Simulation summary

According to r2SCAN meta-GGA, CaCrO4 [I41/amd] has a closest Cr–O contact distance of 1.64 Å and a closest Ca–O contact distance of 2.38 Å.
According to r2SCAN meta-GGA, uranium tetraaluminide [Imma] has a worst-axis resistivity scaling figure of merit ρ0 × λ of 46.2 ×10⁻¹⁶ Ω m².
At the BLYP level, WC-type molybdenum phosphide ((11-20)-plane biaxial strain: +2%) shows a volume of 15.7 Å³ per atom. As measured, unstrained MoP (P-6m2) has a volume of 14.35 Å³/atom (diffraction).
At the r2SCAN meta-GGA level, Tl2TcCl2F4 [C2/m] shows a maximum integrated spin magnetization within an atomic sphere of 1.69 μB.